Values from experiment

composition & method & cell volume [Å³] \\
\hline
ZnTe (wurtzite, P63mc, Z = 2, 298 K) & experiment & 114.1 \\
Ba5(PO4)3Cl (alforsite (apatite), P63/m, Z = 2) & experiment & 695.1 \\
TeFe2O6 (trirutile, P42/mnm, 18 atoms per cell) & experiment & 192.4 \\
CaO (sodium chloride structure, Fm-3m, Z = 4, 298 K) & experiment & 110.6 \\
Na2In2GeSe6 (Cc, Z = 4, 293 K, diffraction) & experiment & 1246 \\
B2Pb6SO12 (Pnma, 84 atoms per cell, diffraction) & experiment & 1354 \\
Zn2B2PbO6 (Pccn, 44 atoms per cell, 290 K, diffraction) & experiment & 588.1 \\
BaMg2Pb2 (P4/nmm, 10 atoms per cell, diffraction) & experiment & 302.8 \\
FeS (troilite, P-62c, 24 atoms per cell, polycrystal, 298 K, X-ray diffraction) & experiment & 362.9 \\
Cs2NaScBr6 (elpasolite (cubic K2NaAlF6 type), Fm-3m, Z = 4, powder X-ray diffraction) & experiment & 1357 \\
Nd2Mn3Cu9P7 (P-6, Z = 1, 173 K, diffraction) & experiment & 309.2 \\
HfW2O8 (cubic, P213, 44 atoms per cell) & experiment & 761 \\
AlVMoO7 (Pnma, 40 atoms per cell, 293 K, diffraction) & experiment & 558.8 \\
AgPS3 (C2/m, Z = 4, diffraction) & experiment & 422.6 \\
Al8C3N4 (R-3m, hexagonal axes, Z = 3, diffraction) & experiment & 491.7 \\
Ca2B5H2ClO10 (Cc, Z = 4, diffraction) & experiment & 817.9 \\